compound	space group	system	lab value	theory	remark	result
monoclinic Zn$_3$Mg$_2$S$_4$Se	#8	neutral S vacancy (VS) (site 2 of 4), 30-atom cell	-	vdW-DF-cx	-	calculated largest gap near E$_F$ 2.237 eV; calculated gap between the highest occupied and lowest unoccupied levels 2.237 eV
Ag2AlBS4	I-4	Ga substituting for B, 1 in 5	-	r2SCAN	-	calculated largest gap near E$_F$ 2.456 eV; calculated gap between the highest occupied and lowest unoccupied levels 2.456 eV
BaMnO3	R3m	-	-	optB88-vdW	-	calculated largest gap near E$_F$ 1.326 eV; calculated gap between the highest occupied and lowest unoccupied levels 1.326 eV
hexagonal Mg$_3$BN$_3$	#176	neutral Mg vacancy (VMg), 28-atom cell	-	rMS-RPBEl	-	calculated largest gap near E$_F$ 1.734 eV; calculated gap between the highest occupied and lowest unoccupied levels 1.734 eV
Bi3SbSTe5	Cm	neutral Te vacancy (site 1 of 5), 30-atom cell	-	HISS	-	calculated largest gap near E$_F$ 0.526 eV; calculated gap between the highest occupied and lowest unoccupied levels 0.526 eV
tetragonal VTaO$_5$	#85	substitutional W on the Ta site ($\mathrm{W_{Ta}}$), 1 in 4	-	r2SCANh	doubtful: the k-mesh, or the interpolation on it, may be too coarse	calculated largest gap near E$_F$ 2.322 eV; net spin magnetisation per cell 0.500 μB; maximum site-projected spin moment 0.111 μB
triclinic Ag$_2$Ba$_2$Se$_3$	#2	-	-	HSE06	-	calculated largest gap near E$_F$ 2.018 eV; calculated gap between the highest occupied and lowest unoccupied levels 2.018 eV
tetragonal CuBi$_2$O$_4$	#130	-	band gap 1.75 eV, ordered moment 0.85 μB (for Cu, by neutron diffraction)	HSE06	not the ground state	calculated largest gap near E$_F$ 2.503 eV; calculated gap between the highest occupied and lowest unoccupied levels 2.503 eV; maximum site-projected spin moment 0.710 μB